Within PBEsol+D3, rhombohedral sodium bismuth sulfide (space group No. 166) is found to have a calculated lowest direct bandgap of 1.598 eV. In the lab, NaBiS2 (alloy, Fm-3m) shows a band gap of 1.4 eV (nanostructure, optical absorption).